DFT results

At the r2SCAN+rVV10 level, Ca<sub>2</sub>SnTe<sub>3</sub> in Immm (temperature: 300 K) shows a frequency at which the normalised accumulated lattice thermal conductivity reaches 50% of 50 cm^-1 and a frequency at which the normalised accumulated lattice thermal conductivity reaches 90% of 87 cm^-1. According to r2SCAN, Sr10TiRu4O20 in I4/mmm has a Fermi-level DOS projected onto Sr 4d orbitals (per eV per Sr atom) of 0.024, a Fermi-level DOS projected onto Ti 3d orbitals (per eV per Ti atom) of 0.001, a Fermi-level DOS projected onto Ru 4d orbitals (per eV per Ru atom) of 1.00 and a Fermi-level DOS projected onto O 2p orbitals (per eV per O atom) of 0.089. At the r2SCAN level, Sc<sub>2</sub>Zr<sub>2</sub>Rh<sub>3</sub> in R-3m shows a ⟨V<sub>Bader</sub>⟩(Sc) of 12.4 Å3, a ⟨V<sub>Bader</sub>⟩(Zr) of 14.3 Å3 and a ⟨V<sub>Bader</sub>⟩(Rh) of 26.9 Å3. At the r2SCAN+rVV10 level, a neutral Sn vacancy in SnSe2 in R-3m (Sn-rich) (remark: ends as Se on Sn's site beside a vacancy of Se) shows a ΔM<sub>net</sub> of 0.0 μ_B. According to r2SCAN, ZrTiGa6 in P4/mmm has a smallest gallium–gallium separation d<sub>min</sub> of 2.79 Å, a distance between the nearest titanium and gallium atoms of 2.79 Å and a distance between the nearest zirconium and gallium atoms of 2.85 Å. According to r2SCAN, KGaAs<sub>2</sub>O<sub>7</sub> in P-1 has an energy offset between the first and second valence bands of 0.05 eV. At the r2SCAN level, Gd<sub>2</sub>Pd<sub>2</sub>Pb in P4/mbm shows a logarithmic volume derivative of the magnetic moment of 0.02 and an inverse volume compressibility of 87.3 GPa. At the r2SCAN level, LiCa<sub>4</sub>P<sub>3</sub>N<sub>6</sub> in Im-3m shows a ΔE<sub>f</sub> of -0.57 eV per atom. At the r2SCAN+rVV10 level, HfSiO<sub>4</sub>(100) covered by Ir<sub>2</sub>P(111) (remark: this method failed a lab check: work of separation) shows a W<sub>sep</sub> of 1.12 J/m². According to r2SCAN, Sc<sub>4</sub>Mo<sub>2</sub>C<sub>3</sub>S<sub>3</sub> in C2/c has a (ρλ)_max (worst transport axis) of 351 ×10⁻¹⁶ Ω m². According to r2SCAN, MgMnSe<sub>2</sub> in P-4m2 has a bulk modulus K of 51 GPa. At the PBE level, Heusler Mn<sub>2</sub>VAl shows a spin moment at the Mn site of 1.39 μ_B and a spin moment at the V site of 0.75 μ_B. Experimentally, Mn2VAl (Fm-3m) has an ordered moment of 1.5 μB (for Mn, give or take 0.3, by neutron diffraction) and an ordered moment of 0.9 μB (for V, by neutron diffraction). According to r2SCAN+rVV10 with HSE06 band edges, a Th<sub>3</sub>N<sub>4</sub>(01-15)/Bi<sub>2</sub>S<sub>3</sub>(100) heterostructure has a valence band offset of Th<sub>3</sub>N<sub>4</sub> with respect to Bi<sub>2</sub>S<sub>3</sub> of 1.45 eV. According to r2SCAN, CaScPt in Pnma has a V/N of 23.3 Å^3/atom. At the r2SCAN level, CuHg2AlSe4 in I-4 shows a magnetic moment of 0.00 μ_B/atom. At the AM05 level, Sr2Au in Cmce (remark: doubtful: it relaxed to a cell whose proportions differ from the given one's by over 8%) shows a lowest Γ-point phonon frequency excluding acoustic modes (imaginary reported as negative) of 20.20 cm^-1. At the PET-OMat-S (machine-learned potential) level, TiNbCo<sub>4</sub> in P4<sub>1</sub>22 shows a V/N of 12.4 Å^3/atom. At the r2SCAN+rVV10 level, Pb<sub>2</sub>As<sub>2</sub>Po<sub>5</sub> in P-3m1 shows a ⟨V<sub>Bader</sub>⟩(Pb) of 28.9 Å3, a ⟨V<sub>Bader</sub>⟩(As) of 23.9 Å3 and a ⟨V<sub>Bader</sub>⟩(Po) of 37.3 Å3. At the HSE03 level, MgTi<sub>5</sub> in P-6m2 (under 5 GPa) (remark: without LO-TO splitting) shows a top zone-centre optical mode of 305 cm^-1. At the optB88-vdW level, ReSTe in P6<sub>3</sub>mc shows a bulk modulus K of 48 GPa. At the rev-vdW-DF2 level, Ti<sub>2</sub>WAl<sub>3</sub> in Cmmm shows a ΔE<sub>f</sub> of -0.29 eV per atom. According to r2SCAN, the Sr_Zn–Zn_Sr double antisite in SrZn(SeO<sub>3</sub>)<sub>2</sub> in P2<sub>1</sub>/c (charge: 0) has an energy cost of swapping two nearby atoms of 2.12 eV. At the r2SCAN with HSE06 band edges level, a vanadium monovacancy in Mg<sub>2</sub>VN<sub>3</sub> in Cmc2<sub>1</sub> (remark: further charges may be stable) shows a charge-state transition level (+3/+1) referenced to the VBM of 0.60 eV, a charge-state transition level (+3/+1) under the CBM of 2.46 eV, a charge-state transition level (+1/0) referenced to the VBM of 2.10 eV and a charge-state transition level (+1/0) under the CBM of 0.96 eV. At the r2SCAN+rVV10 level, C<sub>15</sub>H<sub>16</sub>N<sub>2</sub>O<sub>4</sub>S in P-1 shows a V/N of 9.6 Å^3/atom. At the PET-OMat-S (machine-learned potential) level, Al<sub>2</sub>LaInSi in I4mm (remark: doubtful: it relaxed to a cell whose proportions differ from the given one's by over 8%) shows a Hill shear modulus of 15.97 GPa, an E<sub>Hill</sub> of 44.23 GPa, a stiffness matrix element C11 of 88.85 GPa, a stiffness matrix element C12 of 72.82 GPa, a stiffness matrix element C13 of 46.75 GPa and a stiffness matrix element C33 of 76.31 GPa. According to PET-OMat-S (machine-learned potential), Y<sub>2</sub>Ga<sub>2</sub>Se in R-3m has a lowest Γ-point phonon frequency excluding acoustic modes (imaginary reported as negative) of 117.5 cm^-1. According to r2SCAN + spin-orbit coupling, AgCu2SiF8 in P-1 has a spin part of the magnetisation of 0.08 T. At the r2SCAN level, a neutral iron monovacancy in Fe<sub>7</sub>Al<sub>12</sub> in P-1 (2i, frac. coords. 0.25 0.52 0.59, μ_Fe at the Fe-rich limit) shows a formation energy before relaxation of 1.49 eV and a ΔM<sub>net</sub> of 3.2 μ_B. According to r2SCAN, KLaCdO3 in P21/m has an electron effective mass along b of 0.44 m₀, an electron effective mass at 7° from the normal to the bc plane of 0.50 m₀ and an electron m* at 7° relative to the c axis of 0.62 m₀. According to r2SCAN+U, EuAmZrTiO<sub>6</sub> in F-43m has an oxygen 2p occupation number per atom of 4.9 and an occupied O 2p band center relative to the Fermi level of -5.26 eV. At the r2SCAN level, Tl3NbO4 in Imm2 shows a calculated minimum direct energy gap of 3.27 eV and a calculated band gap including spin-orbit coupling of 2.71 eV. At the r2SCAN+rVV10 level, ZnGa<sub>2</sub>O<sub>4</sub>(110) covered by Ag<sub>2</sub>SO<sub>4</sub>(011) shows a W<sub>sep</sub> of 1.11 J/m², a shortest distance across the interface of 2.08 Å and an interface dipole (ID) of -0.31 eV.